When C10H8Br2CdN2 (Cmmm, 46 atoms per cell, 293 K, diffraction) is measured, the cell volume V is 580.7 Å³, or 12.62 Å³ per atom.
When Na10Be4Si4O17 (P-43m, Z = 1) is measured, the cell volume V is 386 Å³, or 11.03 Å³ per atom.
Researchers measured Ca2H2S2O9 (C2, 90 atoms per cell, diffraction) and found that its cell volume V is 1056 Å³, or 11.73 Å³ per atom.
When Li0.5Al2.5O4 (alloy, ordered low-temperature primitive cubic, P4332, Z = 8) is measured, the cell volume V is 494.7 Å³, or 8.83 Å³ per atom.
When Cu3B4Pb2O11 (P2/c, Z = 2, 153 K, diffraction) is measured, the cell volume V is 464.8 Å³, or 11.62 Å³ per atom.
When FeCo2Ge (Fm-3m, 16 atoms per cell, polycrystal, XRD) is measured, the cell volume V is 190.2 Å³, or 11.89 Å³ per atom.
Researchers measured LaP (B1, Fm-3m, Z = 4) and found that its cell volume V is 219.8 Å³, or 27.47 Å³ per atom.
When BiH16C4Br5N2 (Aea2, 224 atoms per cell, 90 K, diffraction) is measured, the cell volume V is 3230 Å³, or 14.42 Å³ per atom.
Researchers measured CaSnO3 (Pnma, 20 atoms per cell, diffraction) and found that its cell volume V is 248.5 Å³, or 12.42 Å³ per atom.
Researchers measured SrPr2O4 (Pna21, 28 atoms per cell, diffraction) and found that its cell volume V is 444 Å³, or 15.86 Å³ per atom.
Researchers measured Cu2WS4 (P-42m, Z = 1, powder XRD) and found that its cell volume V is 154.1 Å³, or 22.01 Å³ per atom.
When PtAs2 (pyrite type, Pa-3, Z = 4, X-ray diffraction) is measured, the cell volume V is 212.5 Å³, or 17.70 Å³ per atom.
Researchers measured Sr(NO3)2 (Pa-3, Z = 4, 293 K) and found that its cell volume V is 470.9 Å³, or 13.08 Å³ per atom.
When LaGa2 (C32, P6/mmm, 3 atoms per cell) is measured, the cell volume V is 71.44 Å³, or 23.81 Å³ per atom.
When C7H8BrCuNO (P-1, 38 atoms per cell, 150 K, diffraction) is measured, the cell volume V is 405.2 Å³, or 10.66 Å³ per atom.
When Al2CdS4 (CdGa2S4 type, I-4, Z = 2) is measured, the cell volume V is 311.5 Å³, or 22.25 Å³ per atom.
Researchers measured UGa3 (AuCu3 type, Pm-3m, Z = 1) and found that its cell volume V is 77.09 Å³, or 19.27 Å³ per atom.
When Cu2PHO5 (P21/c, Z = 4, 120 K, diffraction) is measured, the cell volume V is 395.7 Å³, or 10.99 Å³ per atom.
Researchers measured UNiAl (P-62m, Z = 3) and found that its cell volume V is 158.4 Å³, or 17.60 Å³ per atom.
When SrLaCuS3 (alloy, Pnma, 24 atoms per cell, 295 K, powder X-ray diffraction) is measured, the cell volume V is 534.3 Å³, or 22.26 Å³ per atom.
Researchers measured Tb2O2Bi (ThCr2Si2 type, I4/mmm, 10 atoms per cell, polycrystal, powder XRD Rietveld) and found that its cell volume V is 202.7 Å³, or 20.27 Å³ per atom.
When TaMn2 (MgZn2 type (C14), P63/mmc, Z = 4) is measured, the cell volume V is 162.4 Å³, or 13.53 Å³ per atom.
Researchers measured Nd4Os6O19 (I23, 58 atoms per cell, diffraction) and found that its cell volume V is 718.6 Å³, or 12.39 Å³ per atom.
When CaNi5 (CaCu5 type, P6/mmm, 6 atoms per cell) is measured, the cell volume V is 84.11 Å³, or 14.02 Å³ per atom.
Researchers measured C12H10Hg (P21/c, Z = 2, 120 K, diffraction) and found that its cell volume V is 479.3 Å³, or 10.42 Å³ per atom.
When FeClO (Pmmn, 6 atoms per cell, diffraction) is measured, the cell volume V is 98.82 Å³, or 16.47 Å³ per atom.
Researchers measured C4H4OS (P-1, 20 atoms per cell, 293 K, diffraction) and found that its cell volume V is 218 Å³, or 10.90 Å³ per atom.
Researchers measured Ga41V8 (Ga41V8 type, R-3, hexagonal axes, 147 atoms per cell) and found that its cell volume V is 2505 Å³, or 17.04 Å³ per atom.
Researchers measured HgI (I4/mmm, 8 atoms per cell, diffraction) and found that its cell volume V is 281.8 Å³, or 35.22 Å³ per atom.
Researchers measured Pu3Ga (β (high temperature), partially ordered AuCu3 type, Pm-3m, Z = 1) and found that its cell volume V is 91.43 Å³, or 22.86 Å³ per atom.
Researchers measured C7H8N2O3S (P-1, 42 atoms per cell, 298 K, diffraction) and found that its cell volume V is 417.6 Å³, or 9.94 Å³ per atom.
When LaNi12B6 (Cmc21, 76 atoms per cell, diffraction) is measured, the cell volume V is 788.1 Å³, or 10.37 Å³ per atom.